DFT results

PBEsol+D3(BJ) predicts that AgAs2Ba2Cu (#187) has a theoretical band gap of 0.00 eV.
r²SCAN predicts that N10Si7Sr (#7) has a refractive indices for light polarised (at θ = 34° from z and φ = 0° from x) of 1.978, a refractive indices for light polarised (along b) of 1.980 and a refractive indices for light polarised (at θ = 56° from z and φ = 180° from x) of 1.996.
HSE06 gives perovskite BaS3Zr a theoretical band gap of 1.80 eV. Experimentally, BaS3Zr (Pnma) has a band gap of 1.88 eV (powder, diffuse reflectance).
HSE06 predicts that an O-on-N substitution in c-BN (remark: further charges may be stable) has a transition level above valence band (+1/0) of 5.49 eV and a transition level below conduction band (+1/0) of 0.31 eV. As measured, BN (h-BN, P63/mmc) has a defect level below the conduction band of 0.6 eV (for O, donor, O on N site). As measured, BN (hexagonal, P63/mmc) has a defect level below the conduction band of 0.56 eV (for O, donor, O on N site, temperature-dependent resistivity).
r²SCAN predicts that Cu6MgSr2Zn (#12) has a field gradient Vzz (Sr) of -1.85 ×10²¹ V/m², a field gradient's asymmetry (Sr) of 0.92, a quadrupole coupling size (Sr) of 13.7 MHz, a highest NQR line (Sr) of 2.11 MHz, a field gradient Vzz (Mg) of -2.93 ×10²¹ V/m² and a field gradient's asymmetry (Mg) of 0.12.
r2SCAN+rVV10 predicts that Ag3Se4Ta (#215) (calculated at 300 K) has a lattice thermal conductivity of 1.7 W/(m K), an isotopically pure lattice thermal conductivity of 1.7 W/(m K), a lattice thermal conductivity in 100 nm grains of 1.1 W/(m K), a lattice thermal diffusivity of 1.3 mm²/s, an isochoric heat capacity of 1.36 MJ/(m³ K) and a heat capacity weighted anharmonic linewidth percent of frequency of 2.7.
PBEsol predicts that Ca3O8V2 (#12) has an electron effective mass of 1.92 m_e.
HSE06 gives C6HfSi2Ti3 (#156) ([11-20] axis strained uniaxially by +2.4%) a theoretical smallest direct gap of 1.462 eV.